DFT results

DFT-r2SCAN gives Zn3FeN3 [Pm] a maximum local moment m$_{max}$ of 3.44 Bohr magnetons, a saturation magnetic polarisation J$_s$ of 0.00 T and an energy of the lowest non-ferromagnetic order relative to the ferromagnetic state of -239 meV per magnetic atom.

linear response in PBEsol predicts that SrLaCu$_2$Sb$_2$ [P$\bar{3}$m1] has an electron-phonon mass enhancement parameter λ of 0.29.

DFT-r2SCAN gives shandite (Ni$_3$Pb$_2$S$_2$) an E$_{form}$ of -0.38 eV atom⁻¹.

DFT-r2SCAN predicts that Hg$_2$Ta$_3$S$_6$ [P$\bar{6}$m2] has a photon-energy span of the optically clear window above the lowest-lying plasmon mode of 0.58 eV, a bandwidth of hyperbolic dispersion of 0.70 eV, a chroma in the L*a*b* color space of 5, a L* value of 63, a redness (a*) of 0.00 and a b* of 5.

r2SCAN, an upper bound predicts that DyBiO$_3$ [R3c] has a polar well depth of 148.2 meV atom⁻¹ and a ferroelectric switching barrier of 148.2 meV atom⁻¹.

DFT-r2SCAN predicts that TaNbC [P3m1] ((1+1) SL) has a Drude plasma frequency for light polarized along c of 3.569 eV, a direction-averaged resistivity scaling figure of merit (ρ$_{0λ}$) of 24.11 10⁻¹⁶ Ω m², a basal-plane resistivity scaling figure of merit (ρ$_{0λ}$) of 25.42 10⁻¹⁶ Ω m², an out-of-plane (c-axis) ρλ product of 21.86 10⁻¹⁶ Ω m², an isotropic Poisson ratio (VRH) of 0.277 and a polycrystalline P-wave velocity of 6.161 km s⁻¹.

DFT-PBEsol gives LaRhSi [P213] a magnetic moment per atom of 0.00 μ_B/atom.

DFT-r2SCAN gives half-Heusler LiAlSi (at a pressure of 10 GPa) an a-axis length of 5.683 Å, a crystallographic density D$_x$ of 2.244 g/cm^3, a mean nearest-neighbour (NN) spacing of 2.461 Å, a minimum first-shell distance around Si of 2.461 Å, a maximum distance from Si to its first-shell neighbors of 2.461 Å and a relative volume variation of -11.09 %. When LiAlSi (F-43m) at ambient pressure is measured, a = 5.93 Å (experimental value quoted from Pearson's Handbook).